Simulation summary

- BaSrSi4O4N4 (space group P1): r²SCAN formation energy -2.29 eV/atom
- CSi5 (space group C222), +1.5% biaxial strain in the (010) plane: PBEsol E<sub>strain</sub> 4.569 meV atom⁻¹, average of the two in-plane principal stresses (tension taken as positive) 2.947 GPa
- Si(001) covered by Ta<sub>5</sub>Si<sub>3</sub>, with As segregation: r²SCAN interface energy per unit area 1.51 J/m²
- Cu<sub>2</sub>HfSeS<sub>2</sub> (space group C2/m, No. 12): r²SCAN single-crystal elastic constant C44 10.0 GPa, single-crystal elastic constant C55 38.0 GPa, single-crystal elastic constant C66 23.6 GPa, single-crystal elastic constant C15 15.6 GPa, single-crystal elastic constant C25 14.0 GPa, single-crystal elastic constant C35 17.9 GPa
- ZrS3 (space group P21/m), (001) surface: the study of adsorption in HSE06+D4 (starting from r²SCAN+rVV10's structures) HSE06+D4 adsorption energy of hydrogen 1.08 eV
- CsKAs2O4 (space group C2): r²SCAN hole effective mass (harmonic mean over directions) 3.023 m_e
- BaSb2B2O7 (space group R32), at 300 K: r²SCAN size of cubic forces relative to harmonic forces in per cent for classical thermal motion 14
- ordered Na<sub>0.75</sub>Li<sub>0.25</sub>F (space group Cmmm, No. 65): r²SCAN formation energy -2.97 eV/atom
- NiCr2GeO6 (space group R3): r²SCAN+U mean Bader effective charge Q<sub>B</sub> of Ni 1.34 e, mean Bader effective charge Q<sub>B</sub> of Cr 1.88 e, mean Bader effective charge Q<sub>B</sub> of Ge 2.50 e, mean Bader effective charge Q<sub>B</sub> of O -1.27 e
- Cd4Zn3S5Te2 (space group R3m): PBEsol average volume per atom 24.6 Å^3/atom
- interface of β-Al<sub>0.5</sub>In<sub>0.5</sub>GaO<sub>3</sub> with β-Al<sub>0.75</sub>In<sub>0.25</sub>GaO<sub>3</sub>, (010) orientation, at the in-plane lattice constant of β-Al<sub>0.75</sub>In<sub>0.25</sub>GaO<sub>3</sub>: a dielectric-dependent hybrid+SOC (remark: this method failed a lab check: barrier for holes) valence-band edge of β-Al<sub>0.5</sub>In<sub>0.5</sub>GaO<sub>3</sub> above that of β-Al<sub>0.75</sub>In<sub>0.25</sub>GaO<sub>3</sub> 0.212 eV
- PdIrSe<sub>4</sub> (space group P2/m, No. 10): r²SCAN+rVV10 mean Bader atomic volume of palladium 16.0 Å3, mean Bader atomic volume of iridium 17.2 Å3, mean Bader atomic volume of selenium 21.5 Å3
- TlMnBr<sub>3</sub> (space group Pm-3m, No. 221), in the unit cell of TlMnCl<sub>3</sub>: PBEsol+DMFT largest long-lived d-shell local moment in the paramagnetic state 4.753 μB, largest instantaneous d-electron local moment 4.777 μB
- Li3MnO2F2 (space group Cc): r²SCAN+U formation energy -2.63 eV/atom
- K<sub>2</sub>Ca<sub>4</sub>Si<sub>8</sub>O<sub>21</sub> (space group P-1, No. 2): r²SCAN shifted to the HSE06 gap RI (long-wavelength limit) 1.58, ε<sub>∞</sub> 2.49, 589 nm refractive index 1.59, Δn(λ → ∞) 0.010, birefringence at a wavelength of 589 nm 0.011, Abbe no. 72
- Y<sub>3</sub>Pd<sub>12</sub>In (space group P4/mmm, No. 123): r²SCAN electron occupation of the 5p subshell per indium atom 1.8, E<sub>F</sub>-referenced center of mass of the occupied In 5p partial DOS -3.67 eV
- YMg<sub>2</sub>ZnSn<sub>2</sub> (space group Pmc2<sub>1</sub>, No. 26): r²SCAN product of resistivity and electron mean free path along the least favourable axis 37.2 ×10⁻¹⁶ Ω m²
- orthorhombic AgGaS<sub>2</sub>, (010) surface, top layer S, then AgGa, from the bulk band edges: r²SCAN surface EA 4.45 eV
- Bi3SeBr7 (space group P3m1): r²SCAN+rVV10 VB1–VB2 splitting 0.09 eV
- RbNdP4O12 (space group P21/c): r²SCAN mean Bader atomic volume of rubidium 27.3 Å3, mean Bader atomic volume of neodymium 15.9 Å3, mean Bader atomic volume of phosphorus 2.9 Å3, mean Bader atomic volume of oxygen 16.1 Å3
- Y<sub>2</sub>Ru<sub>5</sub>InSi<sub>2</sub> (space group P4/mbm, No. 127): r²SCAN plasma frequency 3.16 eV, rms Fermi velocity ⟨v_F²⟩^(1/2) 3.55 ×10⁵ m/s, resistivity–mean free path product (ρλ) 20.0 ×10⁻¹⁶ Ω m², ħω_p,min 2.19 eV, Drude plasma energy (maximum over directions) 4.52 eV, product of resistivity and electron mean free path along the most favourable axis 10.8 ×10⁻¹⁶ Ω m²
- MgPbSnS3 (space group P3m1): GW (G₀W₀@HSE06) computed band gap E<sub>g</sub> 0.65 eV
- Ba2HfIrO6 (space group Fm-3m): r²SCAN electron occupation of the 5p subshell per barium atom 5.9, E<sub>F</sub>-referenced center of mass of the occupied Ba 5p partial DOS -11.97 eV, electron occupation of the 5d subshell per hafnium atom 1.9, E<sub>F</sub>-referenced center of mass of the occupied Hf 5d partial DOS -4.51 eV, electron occupation of the 5d subshell per iridium atom 6.7, E<sub>F</sub>-referenced center of mass of the occupied Ir 5d partial DOS -3.56 eV
- HfTaCu2Ge4 (space group P4mm): r²SCAN mean imaginary part of the interband dielectric function from 800 to 2500 nm 32
- Ca<sub>2</sub>V<sub>2</sub>O<sub>7</sub> (space group C2/m, No. 12), (110) surface, 5.6 Å thick film: HISS computed band gap E<sub>g</sub> 5.68 eV; vs measured: bulk Ca2V2O7 (P-1): band gap 2.67 eV (powder, UV-visible absorption edge)
- Au<sub>2</sub>InSn<sub>3</sub> (space group Ibam, No. 72): r²SCAN DOS(E<sub>F</sub>) 0.41 per eV per atom
- Ag2MgSnS4 (space group I-4), N on S's site, in the growth that favours it most: r²SCAN with HSE06 band edges defect formation enthalpy with the Fermi energy at midgap 3.53 eV
- MnRhPdPt (space group Pmmm, No. 47): r²SCAN+SOC magnetic anisotropy energy density 2.25 MJ/m³, magnetic anisotropy energy (MAE) 0.81 meV per magnetic atom
- Hf2TiNbGe2 (space group P-4m2): r²SCAN formation energy -0.72 eV/atom
- MnAg3 (space group P4/mmm): r²SCAN maximum magnetic moment on an individual atom 4.26 μB, magnetisation μ<sub>0M</sub> 0.00 T, absolute value of the spin polarization at E<sub>F</sub> 0.00 %, FM stabilisation energy against the most favourable competing order -76 meV per magnetic atom
- YZr<sub>2</sub>Pt<sub>2</sub>Rh (space group I4mm, No. 107): rev-vdW-DF2 electronic density of states near the Fermi level (within about 0.4 eV) 0.803 states/eV per atom
- Ba<sub>2</sub>ScBiO<sub>6</sub> (space group R-3, No. 148), -1% equibiaxial strain in (0001): SevenNet-0 (machine-learned potential) (remark: doubtful; without LO-TO splitting) maximum zone-center phonon frequency (no LO-TO splitting) 664 cm-1